LaInS2 (R-3m) (-3% biaxial strain in the (0001) plane) was studied in DFT (r2SCAN) (remark: doubtful), where its m_e* equals 1.21 m₀. When C10H24N2NiO6 (C2) at ambient pressure is measured, the volume is 8.98 Å³/atom (293 K, diffraction). C10H24N2NiO6 (C2) (at 2 GPa) was studied in r2SCAN+rVV10, where its mean atomic volume equals 8 A^3/atom. Hf3Te (Pm-3m) was studied in DFT (r2SCAN), where its magnetic moment per atom equals 0.0 μB per atom. Within r2SCAN+SOC, orthorhombic Cs₂LiVS₄ (Fddd) is found to have a S_undoped(900 K) with DOS scattering of -510 μV/K. tetragonal FrNaTe (P4/nmm) was studied in r2SCAN+rVV10, where its mean atomic volume equals 41 A^3/atom. Within hybrid DFT (HSE06), Mg3InGaO6 (R3m) is found to have a calculated band gap of 3.8 eV. Within r2SCAN+rVV10, C34H20 (C2) is found to have an energy offset between the first and second valence bands of 0.77 eV. orthorhombic AgCu₅Sn₂ (Pmm2) was studied in SevenNet-l3i5 (machine-learned potential), where its formation energy from the elements equals 0.0 eV/atom. Within DFT (r2SCAN), Rb2PbP2O7 (C2/c) is found to have a rubidium 4p occupation number per atom of 6.0, a DOS-weighted average of E − E_VBM over occupied Rb 4p states of -9.08 eV, a lead 6s occupation number per atom of 1.9, a DOS-weighted average of E − E_VBM over occupied Pb 6s states of -4.86 eV, a lead 6p occupation number per atom of 0.8 and a DOS-weighted average of E − E_VBM over occupied Pb 6p states of -4.17 eV. Within DFT-PBEsol, CrTi2Te4 (C2/m) (spins up-up-down) is found to have a maximum local spin moment of 2.851 μB, a relative energy (ferromagnetic start = 0) of 32.82 meV per Cr atom, a D(E) averaged from about 0.4 eV below to about 0.4 eV above E_F of 0.752 states/eV per atom and a spin polarization near E_F of 4.91 %. Within DFT (r2SCAN), hcp Sc (P6₃/mmc) is found to have an absorption cross section per unit volume of a small sphere in water from 400 to 700 nm of 18 μm²/μm³ and an absorption cross section per unit volume of a small sphere in water from 700 to 1350 nm of 5.9 μm²/μm³. monoclinic LiAlP₂S₆ (C2/c) was studied in r2SCAN+rVV10, where its average partial charge on lithium by Bader partitioning equals 0.90 e, its average partial charge on aluminum by Bader partitioning equals 2.35 e, its average partial charge on phosphorus by Bader partitioning equals 1.27 e and its average partial charge on sulfur by Bader partitioning equals -0.97 e. Within hybrid DFT (HSE06), monoclinic LiInP₂O₇(100) surface (P2₁) (outermost layer O, subsurface O, from the bulk band edges) is found to have a surface ionization energy of 8.8 eV. Within r2SCAN+rVV10, a film of Ni₃Ge (111) (Pm3̄m) on CaF₂ (111) (Fm3̄m) is found to have a minimum interfacial distance of 2.18 Å and an interfacial dipole shift of 0.95 eV. Within r2SCAN+rVV10 with HSE06 band edges, Pnma GeS(001) on P21/c Mg3P2O8(011) is found to have a valence band offset (film relative to the substrate) of 3.88 eV and a conduction band offset (film relative to the substrate) of -1.68 eV. Within r2SCAN+U, CuVO3F (P-1) is found to have a V quadrupolar coupling constant C_Q (absolute value) of 5.66 MHz, a highest ν_NQR(V) of 1.20 MHz, an electric field gradient V_zz at F of 8.65 ×10²¹ V/m² and an electric field gradient asymmetry η at the fluorine nucleus of 0.97.